Computed values

(112̄0) Ag₆SiF₁₂ surface in R3̄, terminated by AgF over Ag by r2SCAN meta-GGA -> workfunction 6.35 eV
AcGaRuO₆ in P3̄1c by r2SCAN meta-GGA -> electron effective mass for density of states calculations 4.3 m₀, NC (300 K) 2.2e+20 cm⁻³, spacing of the two lowest conduction bands in the spin channel of the CBM 0.00 eV, effective mass of a hole (m*h) 8.3 m₀, mh* (DOS) 11 m₀, effective valence band density of states (300 K) 8.6e+20 cm⁻³
Er₄Ir₇Ge₆ in Im3̄m by r2SCAN meta-GGA -> Re(ε) at 633 nm 21, ε2 at 633 nm 15
ordered Sr₀.₅Ca₀.₅O in I4̄2d by HSE06 hybrid DFT -> calculated direct gap Eg^dir 4.10 eV
C₅H₅O₂N₃ in P2₁/m by r2SCAN+rVV10 -> atomic volume 9.1 A^3/atom; vs measured: volume 9.69 Å³/atom (150 K, diffraction)
SrZn₂GaGe in Imm2 by DFT (PBEsol) -> min. optical phonon freq. at Γ (imag. as negative) 68.03 cm⁻¹, EPC constant λ 0.302, mean free path le of conduction electrons at room temperature 13.38 nm
InGaV2O6 in C2/m by r2SCAN+U -> largest local moment 1.53 μB, μ_0M_s 0.00 T, ferromagnetic stabilization energy relative to the lowest competing magnetic order -27 meV per magnetic atom
TaNi₂Al₅ in I4/mmm by r2SCAN meta-GGA -> G 97 GPa, Young's modulus 241 GPa
Sr₂Rh₄GaSn₃ in P4̄m2 by r2SCAN meta-GGA -> G 30.1 GPa, Young's modulus 82.0 GPa, Poisson's ratio ν 0.36, density 7.84 g/cm3, bulk modulus (K) 100 GPa, AU 0.26
CuInSe₂ in Pna2₁ by r2SCAN+rVV10 -> ΔEf -0.53 eV atom⁻¹; vs measured: CuInSe2 (I-42d): formation enthalpy -200 kJ/mol
RbLuMnS3 in Cmcm by r2SCAN+rVV10 -> splitting between the top valence band and the next same-spin band 0.00 eV
MgHg2ZnTe4 in P-4m2, on the lattice of CdHg2ZnTe4 by r2SCAN meta-GGA -> min. optical phonon freq. at Γ (imag. as negative) 23.10 cm⁻¹
Ta₄AuZnC₂ in P6̄m2 by r2SCAN meta-GGA -> per-atom electron population of the occupied Ta(5d) states 4.0, mean energy of the filled tantalum 5d states measured from the Fermi level -3.39 eV, per-atom electron population of the occupied Au(5d) states 9.5, mean energy of the filled gold 5d states measured from the Fermi level -5.03 eV, per-atom electron population of the occupied Zn(3d) states 9.9, mean energy of the filled zinc 3d states measured from the Fermi level -6.93 eV
Ni₄Rh₅ in I4/mmm by r2SCAN + SOC -> Ni orbital moment for magnetization along the c axis 0.058 μB, orbital moment of Ni for a-axis magnetisation 0.051 μB
Ba2ScBiO6 in Fm-3m by RS-DDH -> calculated bandgap 3.95 eV
(110) Ti₂NbPd surface in P4/mmm, d_slab = 11.2 Å by r2SCAN meta-GGA -> electronic density of states near the Fermi level (within about 0.2 eV) 1.228 states/eV per atom